Compound; Space group; Case; Theory; Remark; Result; observed
Pa-3 PtP2(100) on Cmcm Sr3Sn2O7(100); -; -; r2SCAN+rVV10 with HSE06 band edges; -; "Ev(PtP2) - Ev(Sr3Sn2O7) 3.74 eV; Ec(PtP2) - Ec(Sr3Sn2O7) 1.37 eV"; -
film of orthorhombic KAuO2(001) on cubic Gd2O3(110); -; -; r2SCAN+rVV10 with HSE06 band edges; 4f levels left out; "Ev(KAuO2) - Ev(Gd2O3) 0.81 eV; Ec(KAuO2) - Ec(Gd2O3) -1.68 eV"; -
double perovskite Ba2ErNbO6; -; -; MACE-MPA-0 (machine-learned potential); -; volume per atom 15.4 Å^3/atom; -
TiN(001) bonded to 4H-type SiC(11−20); -; -; r2SCAN+rVV10; this method failed its lab check; "ideal work of separation (W_sep) 1.99 J/m^2; work of adhesion Wad (at most 2γ_metal) 1.99 J/m^2; contact angle (CA) 83 degrees"; -
hexagonal PrCuCd; P-62m; (10-10) surface, terminated by half a plane of Cd over Cu and, on the other side, terminated by half a plane of Cd over PrCuCd; DFT (r2SCAN); -; "mean E_surf 1.11 J/m^2; half the trace of the mean surface stress tensor (tensile positive) 0.7 N/m"; -
InSbSe; Cm; electrons; r2SCAN + spin-orbit coupling; -; "maximum S²σ/τ at 300 K for abs(S) ≥ 100 μV/K 2.1 ×10¹⁰ W/(m K² s); maximum S²σ/τ at 600 K for abs(S) ≥ 100 μV/K 28 ×10¹⁰ W/(m K² s)"; -
orthorhombic Mn2TaO5; Cmcm; -; DFT (r2SCAN); -; average spin moment per Mn atom including induced moments 4.49 μB; -
PtS; P42/mmc; +1% uniaxial strain along [100]; evGW0@r2SCAN; -; computed minimum direct energy gap 1.465 eV; unstrained PtS (P42/mmc): optical gap 1.4 eV (at an unstated temperature, by diffuse reflectance)